manganese cobalt aluminum germanide Mn2CoAl2Ge in No. 123 by r²SCAN => largest atomic magnetic moment 3.33 μ_B, saturation magnetization 0.00 T, magnitude of the spin polarization at the Fermi level 0.00 %, energy change from FM to the most stable non-FM ordering -30.2 meV per magnetic atom
SmMoO3 in Pnma by r²SCAN (remark: 4f moments left out) => largest atomic magnetic moment 1.50 μ_B, saturation magnetization 0.00 T, energy change from FM to the most stable non-FM ordering -169 meV per magnetic atom
barium molybdenum oxide Ba3Mo2O8 in No. 15 by r²SCAN => largest atomic magnetic moment 0.36 μ_B, saturation magnetization 0.00 T, energy change from FM to the most stable non-FM ordering -15 meV per magnetic atom
Na3CrF6 in P21/c by r2SCAN+U (remark: the magnetic order is undecided) => largest atomic magnetic moment 2.41 μ_B, saturation magnetization 0.29 T, energy change from FM to the most stable non-FM ordering 0.0 meV per magnetic atom
tungsten aluminum arsenide WAl2As4 in No. 1 by r2SCAN+rVV10 => largest atomic magnetic moment 0.39 μ_B, saturation magnetization 0.00 T, magnitude of the spin polarization at the Fermi level 0.00 %
stannite Cu2MnSnS4 in I-42m by r2SCAN+U => largest atomic magnetic moment 4.31 μ_B, saturation magnetization 0.00 T, energy change from FM to the most stable non-FM ordering -4.8 meV per magnetic atom [measured: ordered moment = 4.28 μB (single crystal, for Mn, 2 K, single-crystal neutron diffraction), saturation moment per atom = 0.5875 μB (in a saturating field, 1.4 K, vibrating-sample magnetometry)]
MnGeTeO6 in No. 14 by r2SCAN+U+rVV10 => largest atomic magnetic moment 4.08 μ_B, saturation magnetization 0.00 T, magnitude of the spin polarization at the Fermi level 0.00 %, energy change from FM to the most stable non-FM ordering -15 meV per magnetic atom
Nd2MnN2 in I4/mmm by SCAN (remark: 4f moments left out) => largest atomic magnetic moment 3.09 μ_B, saturation magnetization 0.00 T, magnitude of the spin polarization at the Fermi level 0.00 %, energy change from FM to the most stable non-FM ordering -23 meV per magnetic atom
zinc manganese tin oxide Zn2MnSnO6 in No. 163 by r2SCAN+U+rVV10 => largest atomic magnetic moment 2.70 μ_B, saturation magnetization 0.32 T, energy change from FM to the most stable non-FM ordering 1 meV per magnetic atom
Zn2FeScO5 in Pmc21 by r2SCAN+U => largest atomic magnetic moment 3.80 μ_B, saturation magnetization 0.00 T, energy change from FM to the most stable non-FM ordering -135 meV per magnetic atom
cobalt manganese iron nitride CoMn4FeN4 in No. 65 by r²SCAN => largest atomic magnetic moment 3.40 μ_B, saturation magnetization 0.00 T, magnitude of the spin polarization at the Fermi level 0.00 %, energy change from FM to the most stable non-FM ordering -151 meV per magnetic atom
nickel tantalum oxide Ni3Ta7O20 in No. 13 by r²SCAN (remark: the magnetic order is undecided) => largest atomic magnetic moment 1.59 μ_B, saturation magnetization 0.03 T, magnitude of the spin polarization at the Fermi level 100 %, energy change from FM to the most stable non-FM ordering -3 meV per magnetic atom
vanadium oxide V3O5 in No. 63 by r2SCAN+rVV10 => largest atomic magnetic moment 1.32 μ_B, saturation magnetization 0.67 T, magnitude of the spin polarization at the Fermi level 100 %, energy change from FM to the most stable non-FM ordering 14 meV per magnetic atom [measured: V3O5 (P2/c): ordered moment = 1.05 μB (for V, 1.5 K, neutron powder diffraction)]
Sc-V-Pd compound Sc2VPd9 in No. 123 by r²SCAN => largest atomic magnetic moment 1.61 μ_B, saturation magnetization 0.00 T, magnitude of the spin polarization at the Fermi level 0.00 %, energy change from FM to the most stable non-FM ordering -64 meV per magnetic atom
CoAs2O6 in No. 162 by HSE => largest atomic magnetic moment 2.69 μ_B, saturation magnetization 0.00 T, energy change from FM to the most stable non-FM ordering -6 meV per magnetic atom [measured: ordered moment = 2.66 μB (for Co, low-temperature neutron powder diffraction)]
sodium nickel oxide NaNi4O5 in No. 166 by r²SCAN => largest atomic magnetic moment 1.56 μ_B, saturation magnetization 0.00 T, magnitude of the spin polarization at the Fermi level 0.00 %, energy change from FM to the most stable non-FM ordering -57 meV per magnetic atom
Fe2Al2SiTe2 in R-3m by r²SCAN => largest atomic magnetic moment 2.11 μ_B, saturation magnetization 0.00 T, magnitude of the spin polarization at the Fermi level 0.00 %, energy change from FM to the most stable non-FM ordering -70 meV per magnetic atom
Ga2Sc2FeO6N in No. 186 by r2SCAN+U => largest atomic magnetic moment 3.67 μ_B, saturation magnetization 0.00 T, energy change from FM to the most stable non-FM ordering -360 meV per magnetic atom
Sc3WO7 in C2221 by r²SCAN => largest atomic magnetic moment 0.36 μ_B, saturation magnetization 0.00 T, energy change from FM to the most stable non-FM ordering -13 meV per magnetic atom
molybdenum nitride Mo4N3 in No. 139 by r²SCAN => largest atomic magnetic moment 0.57 μ_B, saturation magnetization 0.00 T, magnitude of the spin polarization at the Fermi level 0.00 %, energy change from FM to the most stable non-FM ordering -18 meV per magnetic atom
strontium iridium oxide SrIrO4 in No. 57 by r²SCAN => largest atomic magnetic moment 0.84 μ_B, saturation magnetization 0.00 T, energy change from FM to the most stable non-FM ordering -9 meV per magnetic atom
Ti2Zr2Al3Fe3Li2O18 in No. 150 by r²SCAN => largest atomic magnetic moment 3.62 μ_B, saturation magnetization 0.00 T, energy change from FM to the most stable non-FM ordering -318.2 meV per magnetic atom
Lu-Mn-Sn compound LuMnSn2 in No. 12 by r²SCAN => largest atomic magnetic moment 3.86 μ_B, saturation magnetization 0.00 T, magnitude of the spin polarization at the Fermi level 0.00 %, energy change from FM to the most stable non-FM ordering -107 meV per magnetic atom
Zr-Mn-Fe-Ni compound Zr4Mn3Fe3Ni2 in No. 194 by r²SCAN (remark: the magnetic order is undecided) => largest atomic magnetic moment 3.14 μ_B, saturation magnetization 0.54 T, magnitude of the spin polarization at the Fermi level 12 %, energy change from FM to the most stable non-FM ordering -1 meV per magnetic atom